DFT results

According to DFT-HSE06, Y3SbTe2 [Immm] has a theoretical Eg of 0.00 eV.

At the an optimally tuned hybrid with spin-orbit coupling level, chalcopyrite AgAlS2 shows a theoretical Eg of 3.86 eV. When it is measured, the band gap is 3.13 eV (single crystal, room-temperature gap).

At the DFT-HSE06 level, In3Al3NP5 [P3m1] (at 3 GPa) shows a theoretical Eg of 0.36 eV.

According to DFT-r2SCAN, Mn2CoRu5 [#25] has a theoretical Eg of 0.00 eV.

At the DFT-HSE06 level, PbPdPaSe3 [#11] shows a theoretical Eg of 1.48 eV.

At the DFT-HSE06 level, Sr3MoO6 [#148] shows a theoretical Eg of 3.75 eV.

According to DFT-HSE06, Ta3Mo [Fm-3m] has a theoretical Eg of 0.00 eV.

At the MS-B86bl level, Mo2Cu3Ni3 [#187] shows a theoretical Eg of 0.00 eV.

At the HSE06+D3 level, Bi2CuCoO6 [#11] shows a theoretical Eg of 1.49 eV.

At the HSE06+D3 level, BSb [F-43m] shows a theoretical Eg of 1.18 eV.

At the DFT-HSE06 level, InSnMoO6 [#102] shows a theoretical Eg of 2.29 eV.

According to DFT-HSE06, Ag2PdPt3S8 [#10] has a theoretical Eg of 0.76 eV.

According to DFT-HSE06, Zn4MnTe4Se [I-4] has a theoretical Eg of 2.44 eV.

At the DFT-HSE06 level, PbS [#38] (+1.5% biaxial (001) strain at constant perpendicular cell length) shows a theoretical Eg of 0.88 eV. Experimentally, unstrained PbS (NaCl type, Fm-3m) has a band gap of 0.42 eV.

According to HISS, body-centered cubic V (+0.75% uniaxial deformation along [111]) has a theoretical Eg of 0.00 eV. In the lab, unstrained V (Im-3m) shows a band gap of 0 eV (a metal, no gap).

According to G0W0 with spin-orbit coupling, SrAu2GeSe4 [#23] has a theoretical Eg of 1.79 eV.

According to DFT-HSE06, MgTaIrZn [F-43m] has a theoretical Eg of 0.32 eV.

According to DFT-r2SCAN, La4SnSi [#11] has a theoretical Eg of 0.00 eV.

According to G0W0 with spin-orbit coupling, Cs3AgAl4O8 [Cmcm] has a theoretical Eg of 4.53 eV.

At the r2SCAN+SOC level, ScAgGe [#187] shows a theoretical Eg of 0.00 eV.

At the PBEsol+SOC level, UNi2P2 [#139] (+2.25% strain along the [110] axis, no transverse cell relaxation) shows a theoretical Eg of 0.00 eV.

According to HSE06 with spin-orbit coupling, Li2GeF6 [#150] has a theoretical Eg of 9.15 eV.

According to DFT-r2SCAN, Ti8FeNi3 [#123] has a theoretical Eg of 0.00 eV.

At the evGW0@r2SCAN level, Sc2S3 [#164] shows a theoretical Eg of 3.29 eV. As measured, Sc2S3 (Fddd) has a band gap of 2.8 eV.

At the DFT-r2SCAN level, ZrWSi [Pnma] shows a theoretical Eg of 0.00 eV.

At the HSE12s level, CuCd2GaSe4 [#82] shows a theoretical Eg of 1.46 eV.

At the DFT-HSE06 level, In2UCl4F2 [C2/m] shows a theoretical Eg of 3.42 eV.

According to DFT-HSE06, Cs4RbI5 [#71] has a theoretical Eg of 4.95 eV.

At the DFT (LDA) level, NbNiSi3 [#65] (+0.8% uniaxial deformation along [001]) shows a theoretical Eg of 0.00 eV.

At the DFT (LDA) level, CaAs2 [#11] shows a theoretical Eg of 0.00 eV.

According to DFT-HSE06, W3C [Pnma] (on the lattice of Cr3C) has a theoretical Eg of 0.00 eV.

According to DFT (LDA), CaCoF4 [#88] has a theoretical Eg of 0.74 eV.